CsRbAu2 (space group P-3m1) | DFT-PBE | volume: 48 Å³/atom
ZnPt (space group P6̄m2) | BLYP | volume: 16 Å³/atom; vs experiment: ZnPt (P4/mmm): volume 14.40 Å³/atom (diffraction)
manganese diantimonide (MnSb₂) (space group I2₁2₁2₁) | r²SCAN+rVV10 | volume: 28 Å³/atom
La₃CO₂ (space group P3̄m1) | r²SCAN+rVV10 | volume: 18 Å³/atom
NaVO2(OH)2 (space group C2) | DFT (r2SCAN) | volume: 12 Å³/atom
V₂Mo₂Os (space group R3̄m) | DFT (r2SCAN) | volume: 14 Å³/atom
CsRb₂InF₆ (space group C2/c) | DFT (r2SCAN) | volume: 22 Å³/atom
delafossite copper(I) gallium oxide, at 10 GPa | DFT-PBEsol | volume: 10 Å³/atom; vs experiment: CuGaO2 (R-3m) at ambient pressure: volume 11.32 Å³/atom (diffraction)
MoW₃ (space group Fm3̄m) | PET-OMAD-S (machine-learned potential) | volume: 16 Å³/atom
TaI₃Br (space group C2/m) | r²SCAN+rVV10 | volume: 34 Å³/atom
Sr₈Cu₃In₄N₅ (space group Immm) | DFT (r2SCAN) | volume: 22 Å³/atom; vs experiment: volume 22.43 Å³/atom (diffraction)
TlAlSe₂ (space group I4/mcm) | r²SCAN+rVV10 | volume: 26 Å³/atom
NpOsPt (space group P3m1) | DFT-PBE | volume: 18 Å³/atom
L21 LaCu₂In | DFT (r2SCAN) | volume: 20 Å³/atom; vs experiment: volume 20.04 Å³/atom (diffraction)
Zr₇F₂₆ (space group Ibam) | DFT (r2SCAN) | volume: 15 Å³/atom
lanthanum oxyselenide (La₂O₂Se) (space group P3̄m1) | DFT (r2SCAN) | volume: 21 Å³/atom; vs experiment: volume 20.44 Å³/atom (diffraction)